Simulation summary

Q: What does DFT (r2SCAN) give for orthorhombic CuAu5Ga2 in Pbam?
A: The energy above hull (E_hull) is 61 meV atom⁻¹, the E_coh per atom is 3.41 eV atom⁻¹, the total density of states (TDOS) at E_F is 0.26 per eV per atom, the Sommerfeld constant without mass enhancement is 4.80 mJ/(mol K²), the density ρ is 14.59 g/cm^3 and the DFT+SOC formation energy is -0.083 eV atom⁻¹.

Q: What does DFT (r2SCAN) give for tetragonal Ti5FeSb2 in I4/mcm?
A: The energy above hull (E_hull) is 31 meV atom⁻¹, the E_coh per atom is 4.59 eV atom⁻¹, the total density of states (TDOS) at E_F is 0.92 per eV per atom, the Sommerfeld constant without mass enhancement is 17.44 mJ/(mol K²), the density ρ is 6.43 g/cm^3 and the DFT+SOC formation energy is -0.438 eV atom⁻¹.

Q: What does PBEsol+DMFT give for the (101) surface of TiNb2Ga4 in I4/mmm (8.4 Å film)?
A: The electronic heat capacity coefficient is 14.238 mJ/(mol K²).

Task: estimate the DFT (r2SCAN) result for monoclinic Pd4CuAl in C2/m.
Answer: energy above hull (E_hull) 8 meV atom⁻¹, E_coh per atom 4.48 eV atom⁻¹, total density of states (TDOS) at E_F 0.32 per eV per atom, Sommerfeld constant without mass enhancement 4.50 mJ/(mol K²) and density ρ 10.19 g/cm^3

Task: estimate the DFT (r2SCAN) result for monoclinic Ba9PdPt3 in P2_1/m.
Answer: energy above hull (E_hull) 53 meV atom⁻¹, E_coh per atom 3.60 eV atom⁻¹, total density of states (TDOS) at E_F 0.65 per eV per atom, Sommerfeld constant without mass enhancement 20.0 mJ/(mol K²), density ρ 5.48 g/cm^3 and DFT+SOC formation energy -0.530 eV atom⁻¹

Task: estimate the PBEsol+DMFT result for orthorhombic Fe2CoAl2Ga2 in Fmmm (-3% biaxial strain in the (001) plane).
Answer: electronic heat capacity coefficient 7.161 mJ/(mol K²)

Q: What does PBEsol+DMFT give for tetragonal Sc4Mo4Sn3Ge in I4mm (on the lattice of Sc4Nb4Sn3Ge)?
A: The electronic heat capacity coefficient is 21.31 mJ/(mol K²).

Q: What does DFT (r2SCAN) give for orthorhombic germanium oxide (GeO2) in Pna2_1?
A: The constant-volume heat capacity (Cv, 50 K) is 10.2 J/(mol K), the constant-volume heat capacity (Cv, 100 K) is 23.4 J/(mol K), the constant-volume heat capacity (Cv, 200 K) is 41.1 J/(mol K), the constant-volume heat capacity (Cv, 298 K) is 52.2 J/(mol K), the constant-volume heat capacity (Cv, 600 K) is 66.6 J/(mol K) and the constant-volume heat capacity (Cv, 1000 K) is 71.7 J/(mol K).
When GeO2 (hexagonal, P3121) is measured, the heat capacity is 52.1 J/(mol K).

Q: What does PBEsol+DMFT give for Ti2Ga in P-62m?
A: The electronic heat capacity coefficient is 5.952 mJ/(mol K²).

Task: estimate the r2SCAN+rVV10 result for rhombohedral Ba6AsP3 in R3.
Answer: constant-volume heat capacity (Cv, 50 K) 126 J/(mol K), constant-volume heat capacity (Cv, 100 K) 196 J/(mol K), constant-volume heat capacity (Cv, 200 K) 233 J/(mol K), constant-volume heat capacity (Cv, 298 K) 242 J/(mol K), constant-volume heat capacity (Cv, 600 K) 247 J/(mol K) and constant-volume heat capacity (Cv, 1000 K) 249 J/(mol K)

Q: What does DFT (r2SCAN) give for Zr6AlSn2 in P-62m?
A: The energy above hull (E_hull) is 30 meV atom⁻¹, the E_coh per atom is 5.41 eV atom⁻¹, the total density of states (TDOS) at E_F is 0.71 per eV per atom, the Sommerfeld constant without mass enhancement is 15.12 mJ/(mol K²), the density ρ is 6.65 g/cm^3 and the DFT+SOC formation energy is -0.498 eV atom⁻¹.

Q: What does DFT (r2SCAN) give for monoclinic Ba6PtZn2 in P2_1/c?
A: The energy above hull (E_hull) is 50 meV atom⁻¹, the E_coh per atom is 2.62 eV atom⁻¹, the total density of states (TDOS) at E_F is 0.89 per eV per atom, the Sommerfeld constant without mass enhancement is 18.90 mJ/(mol K²), the density ρ is 4.62 g/cm^3 and the DFT+SOC formation energy is -0.284 eV atom⁻¹.

Task: estimate the DFT (r2SCAN) result for rhombohedral CuMn3Sn2S8 in R3m.
Answer: constant-volume heat capacity (Cv, 50 K) 85 J/(mol K), constant-volume heat capacity (Cv, 100 K) 199 J/(mol K), constant-volume heat capacity (Cv, 200 K) 294 J/(mol K), constant-volume heat capacity (Cv, 298 K) 322 J/(mol K), constant-volume heat capacity (Cv, 600 K) 342 J/(mol K) and constant-volume heat capacity (Cv, 1000 K) 347 J/(mol K)

Task: estimate the DFT (r2SCAN) result for tetragonal BeCdGe2P4 in I-4.
Answer: constant-volume heat capacity (Cv, 50 K) 36.0 J/(mol K), constant-volume heat capacity (Cv, 100 K) 80.8 J/(mol K), constant-volume heat capacity (Cv, 200 K) 142.4 J/(mol K), constant-volume heat capacity (Cv, 298 K) 168.8 J/(mol K), constant-volume heat capacity (Cv, 600 K) 191.2 J/(mol K) and constant-volume heat capacity (Cv, 1000 K) 196.0 J/(mol K)

Task: estimate the DFT (r2SCAN) result for MnP-type nickel monogermanide (NiGe).
Answer: equilibrium volume at 300 K 13.46 Å³ per atom, mass density at 300 K 8.10 g/cm^3, static bulk modulus 146 GPa, bulk modulus (0 K) 143 GPa, bulk modulus (300 K) 138 GPa and C_p(300 K) 47.8 J/(mol K)
Experiment gives it a volume of 13.40 Å³/atom (diffraction).

Task: estimate the DFT (r2SCAN) result for orthorhombic LaPtZnGa2 in Imm2.
Answer: energy above hull (E_hull) 25 meV atom⁻¹, E_coh per atom 4.18 eV atom⁻¹, total density of states (TDOS) at E_F 0.44 per eV per atom, Sommerfeld constant without mass enhancement 5.15 mJ/(mol K²), density ρ 9.05 g/cm^3 and DFT+SOC formation energy -0.818 eV atom⁻¹

Q: What does PET-OMAD-S (machine-learned potential) give for cubic Mg6In2N in Fm-3m?
A: The lowest zone-center optical phonon frequency (negative if imaginary) is 85.61 1/cm, the average linear CTE at 300 K is 20.24 ppm/K, the average Grüneisen parameter at 300 K is 1.531, the C_P(T = 300 K) is 210.69 J/(mol K) and the entropy S at T = 298.15 K is 274.68 J/(mol K).

Q: What does DFT (r2SCAN) give for rhombohedral K6InSn2 in R-3m?
A: The energy above hull (E_hull) is 0.0 meV atom⁻¹, the E_coh per atom is 1.78 eV atom⁻¹, the total density of states (TDOS) at E_F is 0.36 per eV per atom, the Sommerfeld constant without mass enhancement is 7.56 mJ/(mol K²), the density ρ is 2.51 g/cm^3 and the DFT+SOC formation energy is -0.223 eV atom⁻¹.

Q: What does r2SCAN+rVV10 give for CaC2O4·3H2O in P-1?
A: The constant-volume heat capacity (Cv, 50 K) is 37 J/(mol K), the constant-volume heat capacity (Cv, 100 K) is 93 J/(mol K), the constant-volume heat capacity (Cv, 200 K) is 162 J/(mol K), the constant-volume heat capacity (Cv, 298 K) is 208 J/(mol K), the constant-volume heat capacity (Cv, 600 K) is 282 J/(mol K) and the constant-volume heat capacity (Cv, 1000 K) is 326 J/(mol K).

Task: estimate the r2SCAN, quasi-harmonic to first order, at constant pressure, with the electrons' part, if any result for HfO2 in Pbcn.
Answer: C_P (r²SCAN, T = 300 K) 57.6 J/(mol K)
As measured, HfO2 (phase not stated) has a heat capacity of 60.3 J/(mol K) (298 K).

Task: estimate the r2SCAN+rVV10 result for glassy Hf0.56La0.23Al0.21Ox (remark: a learned potential made the glass).
Answer: vibrational entropy (300 K) 2.44 k_B per atom and zero-point energy 68.1 meV atom⁻¹

Task: estimate the a learned potential, harmonic, at constant volume, without any electrons' part, on a structure that the potential relaxed and DFT didn't result for cubic NaAuSn2Cl6 in Pa-3.
Answer: constant-volume heat capacity C_V at 298 K (MLIP, harmonic approximation) 235 J/(mol K)

Task: estimate the r2SCAN+rVV10 result for Ba2InGaSe5 in Cmc21.
Answer: constant-volume heat capacity (Cv, 50 K) 101.7 J/(mol K), constant-volume heat capacity (Cv, 100 K) 171.0 J/(mol K), constant-volume heat capacity (Cv, 200 K) 207.9 J/(mol K), constant-volume heat capacity (Cv, 298 K) 216.9 J/(mol K), constant-volume heat capacity (Cv, 600 K) 222.3 J/(mol K) and constant-volume heat capacity (Cv, 1000 K) 224.1 J/(mol K)

Task: estimate the DFT (r2SCAN) result for tetragonal RuZn8 in I4/mmm.
Answer: energy above hull (E_hull) 98 meV atom⁻¹, E_coh per atom 2.04 eV atom⁻¹, total density of states (TDOS) at E_F 0.31 per eV per atom, Sommerfeld constant without mass enhancement 6.48 mJ/(mol K²) and density ρ 8.36 g/cm^3

Task: estimate the r2SCAN, harmonic, at constant volume result for langasite-type calcium tantalum gallium silicate (Ca3Ga3TaSi2O14).
Answer: constant-volume heat capacity at 298 K (r2SCAN, harmonic approximation) 412 J/(mol K)
Experimentally, Ca3Ga3TaSi2O14 (P321) has a heat capacity of 450.6 J/(mol K) (single crystal, 300 K).

Q: What does DFT (r2SCAN) give for tetragonal Eu2Cu6P5 in I4/mmm?
A: The vibrational entropy at 50 K is 51 J/(mol K), the vibrational entropy at 100 K is 156 J/(mol K), the vibrational entropy at 200 K is 325 J/(mol K), the vibrational entropy at 298 K is 441 J/(mol K), the vibrational entropy at 600 K is 659 J/(mol K) and the vibrational entropy at 1000 K is 823 J/(mol K).

Task: estimate the r2SCAN+rVV10 result for trigonal Th4Os2Br3 in P-3m1.
Answer: energy above hull (E_hull) 0.0 meV atom⁻¹, E_coh per atom 6.33 eV atom⁻¹, total density of states (TDOS) at E_F 0.55 per eV per atom, Sommerfeld constant without mass enhancement 11.61 mJ/(mol K²), density ρ 9.61 g/cm^3 and DFT+SOC formation energy -1.074 eV atom⁻¹

Task: estimate the r2SCAN, harmonic, at constant volume result for Ca2TiSnSi2O10 in P-1 (element: Ca).
Answer: constant-volume heat capacity at 298 K (r2SCAN, harmonic approximation) 278 J/(mol K)

Task: estimate the DFT (r2SCAN) result for tetragonal MgInGaS4 in I-4.
Answer: vibrational entropy at 50 K 22.4 J/(mol K), vibrational entropy at 100 K 65.1 J/(mol K), vibrational entropy at 200 K 143.5 J/(mol K), vibrational entropy at 298 K 202.3 J/(mol K), vibrational entropy at 600 K 317.1 J/(mol K) and vibrational entropy at 1000 K 404.6 J/(mol K)

Q: What does DFT (r2SCAN) give for tetragonal AgAu2Bi in P4/mmm?
A: The energy above hull (E_hull) is 131 meV atom⁻¹, the E_coh per atom is 2.92 eV atom⁻¹, the total density of states (TDOS) at E_F is 0.30 per eV per atom, the Sommerfeld constant without mass enhancement is 2.84 mJ/(mol K²), the density ρ is 14.44 g/cm^3 and the DFT+SOC formation energy is 0.143 eV atom⁻¹.

Task: estimate the DFT (r2SCAN) result for orthorhombic CaRu2Ga3 in Cmcm.
Answer: energy above hull (E_hull) 21 meV atom⁻¹, E_coh per atom 4.29 eV atom⁻¹, total density of states (TDOS) at E_F 0.46 per eV per atom, Sommerfeld constant without mass enhancement 6.48 mJ/(mol K²) and density ρ 6.93 g/cm^3

Q: What does r2SCAN, harmonic give for trigonal TiHg2 in P-3m1?
A: The ω_upper/ω_lower of the lowest phonon gap (r2SCAN, 1 if none) is 1, the zero-point energy (r2SCAN) is 18.7 meV atom⁻¹ and the vibrational entropy S_vib at 298 K (r2SCAN) is 142.8 J/(mol K).